First-principles data

Formula; Symmetry; System; Functional; Remark; Mean atomic volume [Å³ per atom]; experiment
orthorhombic LaBiAl2O6; Imm2; -; DFT-r2SCAN; -; 11.0; -
rhombohedral Cr3Co2Ga2; R3m; -; DFT-r2SCAN; -; 12.4; -
Cu2AuSbS4; I-42m; -; DFT-r2SCAN; -; 20.6; -
C5H15B10IO2; P-1; -; r²SCAN+rVV10; -; 10.0; volume 10.59 Å³/atom (173 K, diffraction)
monoclinic Ag3PSe4; Cm; nonmagnetic calculation; r²SCAN+rVV10; -; 23.9; -
monoclinic SnGe3C2; Cm; 2 GPa; DFT-PBEsol; -; 16.0; -
monoclinic Sr7CdGa16Te16Se16; P2; -; HSEsol; -; 29.2; -
Lu2Pd2In; P4/mbm; -; DFT-r2SCAN; -; 20.8; -
tetragonal CdHg3Se4; I-42m; -; DFT-HSE06; -; 29.4; -
rhombohedral NiHfF6; R-3; -; r²SCAN+U; -; 14.2; -
triclinic C10H2CuF12O4; P-1; 4 GPa; rVV10; -; 9.8; C10H2CuF12O4 (P-1) at ambient pressure: volume 12.02 Å³/atom (100 K, diffraction)
cubic Tl2MnF6; F-43m; -; DFT-r2SCAN; -; 17.1; -
hexagonal ZrCoGe; P-62m; -; DFT-r2SCAN; -; 15.7; -
orthorhombic Sc2ZrN2; Immm; -; mBEEF; -; 14.2; -
Li4Cu2O; P4/nmm; -; DFT-r2SCAN; -; 10.7; -
KCoO2; P4/nmm; -; r²SCAN+rVV10; not the ground state; 14.1; volume 14.36 Å³/atom (diffraction)